Calculated properties

We ran r²SCAN on rosiaite (PbSb2O6) and found that its theoretical electronic band gap is 2.61 eV. In experiments on PbSb2O6 (P-31m), the optical gap is 3.54 eV (taking the edge as indirect, at an unstated temperature, by diffuse reflectance, on a powder).
When A15 Nb3Sb (at 9 GPa) is calculated with WC, the theoretical electronic band gap is 0.00 eV. In experiments on Nb3Sb (Pm-3n) at ambient pressure, the band gap is 0 eV (a metal, no gap).
We ran r²SCAN+rVV10 on Lu2GeC [P63/mmc] and found that its integrated solar absorptance A_sol of an optically flat surface is 47 %, its plasmonic FOM (−Re ε/Im ε) at 633 nm is 0.00, its reflectance at 633 nm is 52 %, its visible light transmission (VLT) at 10 nm film thickness is 32 % and its reflectance difference between polarizations at 633 nm is 21 points.
We ran GGA-PBEsol on ScAlRh2 [P4/mmm] and found that its mean density of states in a window of roughly ±0.4 eV centred on EF is 0.224 states/eV per atom, its G_VRH is 84.59 GPa, its isotropic Young's modulus in the Voigt–Reuss–Hill (VRH) scheme is 219.5 GPa, its highest Γ-point phonon frequency of the simulation cell is 317.1 cm^-1, its VRH Poisson's ratio is 0.297 and its aggregate compressional wave velocity VP is 6.086 km s⁻¹.
We ran r²SCAN on CsNbSeBr4 [C2] and found that its density is 4.15 g/cm3, its energy above the convex hull of competing phases is 26 meV atom⁻¹ and its energy of cohesion is 3.46 eV atom⁻¹.
When gallium-doped germanium grown at 900 °C with a dopant concentration of 10^19.8 cm⁻³ is calculated with r²SCAN, the log10 of the hole concentration in cm⁻³ is 19.80, the acceptor level measured from the valence-band edge is 0.00847 eV and the solid solubility as log10(atoms/cm³) is 20.94.
We ran GGA-PBEsol on CaMg2Sb2 [P-3m1] and found that its electron band mass is 0.29 m₀.
We ran GGA-PBE on Mn3GaAs [P4/nmm] and found that its maximum local magnetic moment is 3.37 μ_B, its μ0M is 0.15 T, its abs(P(EF)) is 28 % and its E(lowest non-FM order) − E(FM) is -46 meV per magnetic atom.
When K2SrCu [Cmcm] is calculated with r²SCAN, the enthalpy of formation is 0.02 eV atom⁻¹.
When LiMnO2 [P21] is calculated with r²SCAN+U+rVV10, the density is 4.20 g/cm3. Experimentally, LiMnO2 (orthorhombic, Pmmn) has a density of 4.2 g/cm³.
We ran GGA-PBE on VCr2Si6 [Immm] and found that its K0 is 187 GPa.
When CdGeN2 [R-3m] is calculated with PET-OMAD-S (machine-learned potential), the C44 is 36.49 GPa, the VRH Poisson's ratio is 0.325, the aggregate compressional wave velocity VP is 5.882 km s⁻¹, the aggregate shear-wave velocity VS is 2.998 km s⁻¹ and the Debye characteristic temperature from elastic data is 450.6 K.